* B2 La1 N3 (space group P-62m): r2SCAN computed bandgap energy 1.57 eV
* ordered Ga0.5Al0.5P (space group R3m): PBEsol static ε_r 11.6
* L11 PtCu (space group R-3m): r2SCAN mean atomic volume 13.6 Å^3/atom
* 10^19.4 cm⁻³ Ga-doped Si–20 at.% Ge grown at a temperature of 650 °C: HSE (25% exact exchange in Si, 33% in Ge) acceptor ionization energy 0.0430 eV
* Li1 N2 P1 (space group I-42d): MACE-MPA-0 (machine-learned potential) mean atomic volume 9.5 Å^3/atom [expt.: volume 9.31 Å³/atom (diffraction)]
* Cu1 F4 K1 (space group Cmcm): r2SCAN mean atomic volume 14.4 Å^3/atom
* CsTaTe3 (space group P63/mmc): r2SCAN+rVV10 mass density 6.50 g/cm^3, formation energy ΔE_cp relative to the most competing phases -11 meV atom⁻¹, cohesive energy (E_coh) 4.07 eV per atom, electronic density of states at the Fermi level N(E_F) 0.36 per eV per atom
* rock-salt ScN (space group Fm-3m): PBEsol ΔH_f -2.07 eV per atom [expt.: formation enthalpy -284.5 kJ/mol (single crystal, 298 K)]
* ZnCl2 (space group P3121): r2SCAN+rVV10 static ε_r 5.6
* Ba2 Cr1 Nb1 O6 (space group R3m): r2SCAN net magnetic moment μ 0.00 μ_B/atom
* Ra2BaZrO5 (space group P4/mmm): r2SCAN average surface energy of the equilibrium crystal shape 0.64 J/m², Wulff area ratio A_{hkl}/A_total for the dominant form 48 %, flatness of the equilibrium crystal shape 1.66, elongation of the Wulff shape 1, equilibrium morphology sphericity 0.83, 5 nm particle formation energy -3.030 eV per atom
* Cr1 Nb1 O6 V1 (space group P4_2nm): r2SCAN+U mass density 5.13 g/cm^3, formation energy ΔE_cp relative to the most competing phases 7 meV atom⁻¹
* Al2 C2 Ti3 W1 (space group P3m1): PBE mean atomic volume 13.7 Å^3/atom
* sinoite (Si2N2O): revPBE (remark: doubtful: it includes the strain energy of another functional's geometry) ΔH_f -1.61 eV per atom [expt.: formation enthalpy -887.5 kJ/mol (sinoite, 298.15 K)]
* Sc2N (space group R-3m): r2SCAN r2SCAN square-wire resistivity ρ (w = 8 nm, T = 300 K) 34.2 μΩ-cm
* B4 Co4 La1 (space group P4_2/n): r2SCAN mean atomic volume 10.5 Å^3/atom
* ordered NaIn0.5Ga0.5 (space group F-43m): r2SCAN mass density 4.32 g/cm^3, cohesive energy (E_coh) 2.02 eV per atom, electronic density of states at the Fermi level N(E_F) 0.13 per eV per atom
* H3 Mn1 N1 S1 (space group P2_1/m), transition: Néel: r2SCAN+rVV10 fit to orders Weiss constant from a fit to ordered spin states -1391 K, width of the magnon spectrum from mapping the energies of magnetic orders onto a spin model 61 meV, spin-wave speed c from a spin model fitted to the energies of magnetic orderings 6.9 km/s
* F11 Na1 Pd1 Sn2 (space group C2/m): r2SCAN largest local moment 1.45 Bohr magnetons, spontaneous magnetization 0.00 T, E(lowest non-FM order) − E(FM) -12 meV per magnetic atom
* Al (space group Fm-3m): PBEsol density of states within about 0.2 eV of the Fermi energy 0.384 states/eV per atom, avg. Fermi velocity v_F 14.91 10⁵ m/s, G_VRH 35.39 GPa, Young's modulus E in the Hill approximation 92.94 GPa, elastic stiffness constant C11 122.6 GPa, elastic stiffness constant C12 63.04 GPa [expt.: shear modulus 25 GPa, Young's modulus 70 GPa (thin rod), C11 106.8 GPa (fcc, single crystal), C12 61.3 GPa (cubic, single crystal, 298 K)]
* As1 Br2 Cl5 (space group P2_1): r2SCAN+D4 ΔH_f -0.47 eV per atom
* ScAlN2 (space group R3m), -0.5% uniaxial strain along [1-100]: PBEsol average strain perpendicular to the loading direction 0.145 %
* LiOH·H2O (space group P2), compare: structure: RPBE against the same structure RPBE energy relative to the lower-energy structure reported for its trial 129 meV atom⁻¹
* Cs1 O1 Te2 Ti2 (space group P4/mmm): r2SCAN+rVV10 mean atomic volume 25.2 Å^3/atom
* Cs3 Cu4 Se4 (space group P2/m): PBE mass density 4.88 g/cm^3, formation energy ΔE_cp relative to the most competing phases 8 meV atom⁻¹, cohesive energy (E_coh) 3.05 eV per atom, electronic density of states at the Fermi level N(E_F) 0.22 per eV per atom
* Ir1 Mo1 Ta1 W1 (space group F-43m): MACE-MPA-0 (machine-learned potential) (remark: without LO-TO splitting) ω_max(Γ) 186 cm⁻¹
* Mn1 O1 (space group P-6m2): r2SCAN+U net magnetic moment μ 0.00 μ_B/atom
* SrAl2S4 (space group I422), gap: HSE06: the Bethe-Salpeter equation (on r2SCAN's bands) Bethe-Salpeter binding energy E_b of the first singlet exciton 0.405 eV, splitting between the lowest singlet and the lowest bright exciton 213 meV, total oscillator strength of the lowest bright exciton 0.64 per nm³, oscillator strength f of the lowest-energy bright exciton, maximized over light polarization 1.0 per nm³, E(S_1) − E(T_1) 114.9 meV
* B11 TiAg (space group P4/nmm), +3% biaxial strain in the (001) plane: MACE-MPA-0 (machine-learned potential) strain-induced change in total energy 7.512 meV atom⁻¹, mean in-plane normal stress in the tension-positive convention 1.993 GPa
* Lu1 O4 Ta1 (space group P2/c), (001) surface, film thickness 10.5 Å: PBEsol surface ionization potential 6.61 eV
* Cs1 Li1 S2 Zn1 (space group P4_222): r2SCAN+rVV10 mass density 3.86 g/cm^3, formation energy ΔE_cp relative to the most competing phases -50 meV atom⁻¹, cohesive energy (E_coh) 3.41 eV per atom
* stishovite (SiO2) (space group P4_2/mnm): RPBE CBM effective mass 0.49 m_0 [expt.: SiO2 (amorphous): electron mass 0.5 m_e (film, tunnelling effective mass, thermally grown thin oxide, Fowler-Nordheim tunnelling)]